Benchmark for BaSi2O5 (Pnma)

Heat capacity at 300 K
- calculated, r2SCAN: 134.4 J/(K mol BaSi2O5)
- expt.: 32.05 cal/(mol K) (heat capacity, 298 K)
- expt.: 133.8 J/(mol K) (heat capacity, 296.43 K)
- expt.: 134.2 J/(mol K) (heat capacity, 298 K)

Formation energy
- calculated, HSEsol: -3.125 eV/atom
- calculated, B3LYP: -3.177 eV/atom
- calculated, revPBE+D3: -2.889 eV/atom
- calculated, HSE06: -3.053 eV/atom
- calculated, r²SCANh: -3.203 eV/atom
- calculated, r²SCAN+rVV10: -3.214 eV/atom
- calculated, PBE: -2.92 eV/atom
- calculated, r2SCAN: -3.175 eV/atom
- calculated, PBEsol: -2.993 eV/atom
- calculated, PBE0: -3.065 eV/atom
- calculated, PBE+D3: -2.976 eV/atom
- calculated, LDA: -3.255 eV/atom
- calculated, r²SCAN0: -3.241 eV/atom
- calculated, HSE06+D3: -3.117 eV/atom
- expt.: -585.5 kcal/mol, or -3.174 eV/atom (formation enthalpy, 298 K)
- expt.: -609 kcal/mol, or -3.301 eV/atom (formation enthalpy, 298 K)
- expt.: -2553 kJ/mol, or -3.307 eV/atom (formation enthalpy, 298 K, calorimetry)

Volume
- calculated, HSE06: 15.26 Å³/atom
- calculated, PBE: 15.62 Å³/atom
- calculated, LDA: 14.37 Å³/atom
- calculated, r2SCAN: 15.11 Å³/atom
- calculated, B3LYP: 15.7 Å³/atom
- calculated, HSE06+D3: 14.66 Å³/atom
- calculated, PBEsol: 14.95 Å³/atom
- calculated, HSEsol: 14.79 Å³/atom
- calculated, PBE0: 15.24 Å³/atom
- calculated, r²SCAN+rVV10: 14.84 Å³/atom
- calculated, BLYP: 16.16 Å³/atom
- calculated, PBE+D3: 15.1 Å³/atom
- calculated, revPBE: 16.15 Å³/atom
- calculated, r²SCAN0: 14.95 Å³/atom
- expt.: 15.05 Å³/atom (diffraction)
- expt.: 15.05 Å³/atom (diffraction)

Thermal expansion at 300 K
- calculated, r2SCAN: 12 10⁻⁶/K
- expt.: 14.1 10⁻⁶/K

Density
- calculated, HSE06: 3.72 g/cm³
- calculated, r2SCAN: 3.76 g/cm³
- calculated, r²SCAN+rVV10: 3.83 g/cm³
- expt.: 3.774 g/cm³ (sanbornite (β), X-ray density)
- expt.: 3.7 g/cm³ (sanbornite (β, orthorhombic))

Static dielectric constant
- calculated, r²SCAN+D4: 7.52
- calculated, PBEsol: 8.4
- calculated, r²SCAN0: 7.37
- calculated, BLYP: 8.96
- calculated, PBE: 8.89
- calculated, B3LYP: 8.25
- calculated, HSE06+D3: 7.51
- calculated, RPBE: 9.87
- calculated, HSE06: 8.22
- calculated, PBE+D3: 8.25
- calculated, PBE0: 8.12
- calculated, r2SCAN: 7.68
- calculated, revPBE+D3: 8.33
- calculated, LDA: 7.83
- expt.: 6.7 (polycrystal, 92% dense, Hakki-Coleman resonator)